DFT results

Crystal  Space group  Case  Functional  Remark  Result  measured
Ta2Te2Se  C2/m  -  r2SCAN+D3(BJ)  -  volume 25 Å³ per atom  -
KInP2  P21  -  r2SCAN+rVV10  -  bulk modulus 33 GPa  -
germanium dioxide (100) (P42/mnm) with a ZnPdF6 (11-20) (R-3) overlayer  -  -  r2SCAN+rVV10  -  work of separation 0.703 J/m²; shortest distance across 1.94 Å; interface dipole -0.161 eV  -
ordered MgIn0.75Al0.25  #123  -  DFT (r2SCAN)  -  plasma frequency 8.92 eV; rms Fermi velocity 13.4 ×10⁵ m/s; resistivity times mean free path 8.69 ×10⁻¹⁶ Ω m²; lowest plasma frequency 8.19 eV; highest plasma frequency 9.27 eV; resistivity times mean free path along best axis 8.10 ×10⁻¹⁶ Ω m²  -
BaAg3Al2  #63  -  DFT (r2SCAN)  -  energy of formation -0.3 eV per atom  -
Ia-3 Sc2O3(100) on Fm-3m PbS(100)  -  -  r2SCAN+rVV10 with HSE06 band edges  -  valence offset (film less substrate) -2.68 eV  -
CaAu2Sn3  #12  -  DFT (r2SCAN)  -  volume 24 Å³ per atom  -
TaN2F4  #2  -  optB88-vdW  -  density of states within about 0.2 eV of the Fermi level 0.690 states/eV per atom  -
CuAl  #62  -  DFT (r2SCAN)  -  resistivity at 300 K (a) 7.1 μΩ cm; resistivity at 300 K (b) 5.8 μΩ cm; resistivity at 300 K (c) 5.8 μΩ cm  CuAl (C2/m): resistivity = 8.7 μΩ cm (295 K), resistivity = 11.4 μΩ cm
Y4SiCSb  #63  -  DFT (r2SCAN)  -  interband ε2 (3 eV) 12; interband ε2 (5 eV) 8.2  -
Ba2La(CO3)3F  P21/m  at 300 K  DFT (r2SCAN)  -  lattice thermal conductivity 1.5 W/(m K); isotopically pure lattice thermal conductivity 1.6 W/(m K); lattice thermal conductivity in 100 nm grains 1.3 W/(m K); lattice thermal diffusivity 0.76 mm²/s; isochoric heat capacity 2.04 MJ/(m³ K)  -
ZrSn2S6  R-3  -  DFT-LDA  without LO-TO splitting  top optical phonon 329 cm⁻¹  -
Na2OsO4  #189  (21-30) slab, top layer O, then NaO (out of NaO2), O, Na, Os (out of NaOs) and O, from the bulk band edges  hybrid DFT (HSE06)  -  surface ionization energy 5.4 eV  -
K4BeSb2  #166  -  r2SCAN+rVV10  -  volume 40 Å³ per atom  -
K3TcO5  #152  -  DFT (r2SCAN)  -  nearest neighbours (Tc–O) 1.78 Å; nearest neighbours (K–O) 2.62 Å  -
Ba2YInSe5  #36  -  r2SCAN and r2SCAN+rVV10  -  refractive indices for light polarised (along a) 2.520; refractive indices for light polarised (along b) 2.429; refractive indices for light polarised (along c) 2.459  -